Compound; Space group; Case; Theory; Remark; Result; lab value
GdCrTeO6; P-31c; -; r2SCAN+U; -; "isochoric heat capacity (50 K) 23.4 J/(mol K); isochoric heat capacity (100 K) 61.2 J/(mol K); isochoric heat capacity (200 K) 125.1 J/(mol K); isochoric heat capacity (298 K) 163.8 J/(mol K); isochoric heat capacity (600 K) 205.2 J/(mol K); isochoric heat capacity (1000 K) 216.9 J/(mol K)"; -
orthorhombic HfSi3; #51; -; PET-MAD, harmonic, on a structure that the potential relaxed and DFT didn't; -; "ratio of the lowest phonon gap's upper edge to its lower (1 if there is no gap) by a learned potential 1.02; zero-point energy by a learned potential 48.3 meV per atom; vibrational entropy at 298 K by a learned potential 98.4 J/(mol K)"; -
cubic AsAuBa2; #225; -; DFT-PBEsol; -; "lowest optical phonon at the zone centre (negative if imaginary) 55.86 cm⁻¹; mean linear thermal expansion coefficient at 300 K 16.89 10⁻⁶/K; mean Grüneisen parameter at 300 K 1.549; heat capacity at constant pressure at 300 K 100.84 J/(mol K); entropy at 298.15 K 209.76 J/(mol K)"; -
trigonal Cl6Pu2Tl; #162; -; r2SCAN+rVV10; -; "energy above hull 97 meV/atom; cohesive energy 4.10 eV/atom; states at Fermi level 0.62 per eV per atom; unenhanced Sommerfeld coefficient 13.23 mJ/(mol K²); density 5.07 g/cm³; formation energy with spin-orbit coupling -2.070 eV/atom"; -
trigonal CaGe2MgPd2; #164; -; DFT-r2SCAN; -; "energy above hull 10 meV/atom; cohesive energy 3.98 eV/atom; states at Fermi level 0.43 per eV per atom; unenhanced Sommerfeld coefficient 6.12 mJ/(mol K²); density 6.18 g/cm³"; -
monoclinic Co2Ir3W; #12; -; PBEsol+DMFT; -; electronic heat capacity coefficient γ 25.698 mJ/(mol K²); -
orthorhombic F5K2Ti (100); #71; 6.0 Å film; PBEsol+DMFT; -; electronic heat capacity coefficient γ 34.536 mJ/(mol K²); -
Cr2(PO4)3; R-3; -; r2SCAN+U; -; "energy above hull 77 meV/atom; states at Fermi level 0.26 per eV per atom; unenhanced Sommerfeld coefficient 10.5 mJ/(mol K²); density 3.09 g/cm³"; -
tetragonal GaInNNi6; #119; -; PBEsol+DMFT; -; electronic heat capacity coefficient γ 12.528 mJ/(mol K²); -
orthorhombic AlFeHf; #63; double counting: fixed, bands: pbesol, kelvin: 600; PBEsol+DMFT at 600 K with a fixed double counting; -; "magnetic ions' share of the states at the poorer edge of the gap by DMFT, taken as 0 if there is no gap or a wide band sets it 0.00 %; electronic heat capacity coefficient by DMFT 16.8 mJ/(mol K²)"; -
monoclinic Nb5Ru6Sc; #10; -; DFT-r2SCAN; -; "energy above hull 51 meV/atom; cohesive energy 6.52 eV/atom; states at Fermi level 0.80 per eV per atom; unenhanced Sommerfeld coefficient 22.7 mJ/(mol K²); density 9.78 g/cm³"; -
orthorhombic In4IrY; #63; -; DFT-r2SCAN; -; "energy above hull 33 meV/atom; cohesive energy 3.96 eV/atom; states at Fermi level 0.34 per eV per atom; unenhanced Sommerfeld coefficient 4.80 mJ/(mol K²); density 8.97 g/cm³; formation energy with spin-orbit coupling -0.489 eV/atom"; -
rhombohedral ordered Ba0.5Ca0.5Se; #166; -; DFT-PBEsol; -; entropy at 298.15 K 80.92 J/(mol K); -
amorphous 58TiO2–13.6Ta2O5–28.4TeO2 (mol%); -; -; r2SCAN+rVV10; a learned potential made the glass; "vibrational entropy at 300 K 2.33 k_B per atom; zero-point energy 71.1 meV/atom"; -
rhombohedral CaS2Sc; #166; -; DFT-r2SCAN; -; "energy above hull 47 meV/atom; cohesive energy 5.25 eV/atom; states at Fermi level 0.42 per eV per atom; unenhanced Sommerfeld coefficient 3.96 mJ/(mol K²); density 3.10 g/cm³"; -
Sr5Ca3Co6Fe2O24; P1; -; r2SCAN+U; -; "energy above hull 76 meV/atom; states at Fermi level 0.10 per eV per atom; unenhanced Sommerfeld coefficient 10.0 mJ/(mol K²); density 5.23 g/cm³"; -
NiGe; C2/m; -; DFT-r2SCAN; -; "energy above hull 42 meV/atom; cohesive energy 4.49 eV/atom; states at Fermi level 0.35 per eV per atom; unenhanced Sommerfeld coefficient 1.62 mJ/(mol K²); density 8.22 g/cm³"; -
monoclinic P2V; #12; -1.6% uniaxial strain along [001]; PBEsol+DMFT; -; electronic heat capacity coefficient γ 0.915 mJ/(mol K²); -
Al2CrMn; -; thin film exposing the (110) face, about 10 Å thick; PBEsol+DMFT; -; electronic heat capacity coefficient γ 11.944 mJ/(mol K²); -
Si; Ia-3; -; DFT-PBEsol; -; "lowest optical phonon at the zone centre (negative if imaginary) 148.6 cm⁻¹; heat capacity at constant pressure at 300 K 20.52 J/(mol K); entropy at 298.15 K 21.88 J/(mol K)"; Si (Fd-3m): heat capacity = 20 J/(mol K) (at STP), standard entropy = 18.8 J/(mol K) (298.15 K, evaluated compilation)
orthorhombic ordered Na0.5Li0.5AuGe; #44; -; r2SCAN, harmonic, at constant volume; -; harmonic heat capacity at 298 K by r2SCAN 71.7 J/(mol K); -
orthorhombic AgCoCuNi; #25; -0.5% uniaxial strain along [001]; PBEsol+DMFT; -; electronic heat capacity coefficient γ 97.52 mJ/(mol K²); -
orthorhombic Ag2BaGa6; #71; -; DFT-r2SCAN; -; "energy above hull 90 meV/atom; cohesive energy 2.95 eV/atom; states at Fermi level 0.31 per eV per atom; unenhanced Sommerfeld coefficient 6.57 mJ/(mol K²); density 6.63 g/cm³"; -
monoclinic CPdTi3; #12; -; DFT-r2SCAN; -; "energy above hull 58 meV/atom; cohesive energy 5.79 eV/atom; states at Fermi level 0.75 per eV per atom; unenhanced Sommerfeld coefficient 8.90 mJ/(mol K²); density 6.18 g/cm³"; -